First-principles data

## Zr6Fe14Co8Zn (Fm-3m), double counting: fixed, kelvin: 600
PBEsol+DMFT at 600 K with a fixed double counting, paramagnetic results
E_g (DMFT, paramagnetic): 0.0 eV
mass renormalisation factor within DMFT: 2.6
γ_DMFT per f.u.: 369.7 mJ/(mol K²)
largest screened local moment along one axis from paramagnetic DMFT: 1.5 μ_B
max. local √⟨m_z²⟩ (DMFT): 2.24 μ_B

## cobalt hexafluorosilicate (R-3), double counting: following, kelvin: 1200
PBEsol+DMFT at 1200 K, paramagnetic results
E_g (DMFT, paramagnetic): 6.3 eV
largest screened local moment along one axis from paramagnetic DMFT: 2.9 μ_B
max. local √⟨m_z²⟩ (DMFT): 2.96 μ_B

## NaNi2O4 (C2/m), u: 7.9, double counting: following, kelvin: 600
PBEsol+DMFT at 600 K with U = 7.9 eV, paramagnetic results
E_g (DMFT, paramagnetic): 0.0 eV
mass renormalisation factor within DMFT: 1.8
γ_DMFT per f.u.: 39.4 mJ/(mol K²)
largest screened local moment along one axis from paramagnetic DMFT: 0.5 μ_B
max. local √⟨m_z²⟩ (DMFT): 1.25 μ_B

## LiCo5 (C2/m), double counting: fixed, kelvin: 600
PBEsol+DMFT at 600 K with a fixed double counting, paramagnetic results
E_g (DMFT, paramagnetic): 0.0 eV
mass renormalisation factor within DMFT: 3.3
γ_DMFT per f.u.: 226.3 mJ/(mol K²)
largest screened local moment along one axis from paramagnetic DMFT: 1.1 μ_B
max. local √⟨m_z²⟩ (DMFT): 1.69 μ_B

## MgTi2O4 (R3m), double counting: following, kelvin: 600
PBEsol+DMFT at 600 K, paramagnetic results
E_g (DMFT, paramagnetic): 0.0 eV
mass renormalisation factor within DMFT: 1.9
γ_DMFT per f.u.: 22.5 mJ/(mol K²)
largest screened local moment along one axis from paramagnetic DMFT: 0.5 μ_B
max. local √⟨m_z²⟩ (DMFT): 1.36 μ_B

## lithium nickel oxide (P21/c), u: 12.0, double counting: following, kelvin: 600
PBEsol+DMFT at 600 K with U = 12 eV, paramagnetic results
E_g (DMFT, paramagnetic): 0.0 eV
largest screened local moment along one axis from paramagnetic DMFT: 1.0 μ_B
max. local √⟨m_z²⟩ (DMFT): 1.40 μ_B
expt.: LiNiO2 (R-3m): band gap 0.4 eV (powder)

## α-manganese arsenide (P63/mmc)
PBEsol+DMFT at 600 K with a fixed double counting, paramagnetic results
E_g (DMFT, paramagnetic): 0.0 eV
max. local √⟨m_z²⟩ (DMFT): 3.44 μ_B
largest screened local moment along one axis from paramagnetic DMFT: 3.2 μ_B
expt.: band gap 0 eV (metallic, no gap)

## FeNbSe2 (P3m1), double counting: fixed, kelvin: 600
PBEsol+DMFT at 600 K with a fixed double counting, paramagnetic results
E_g (DMFT, paramagnetic): 0.0 eV
mass renormalisation factor within DMFT: 1.9
γ_DMFT per f.u.: 14.4 mJ/(mol K²)
largest screened local moment along one axis from paramagnetic DMFT: 0.7 μ_B
max. local √⟨m_z²⟩ (DMFT): 1.85 μ_B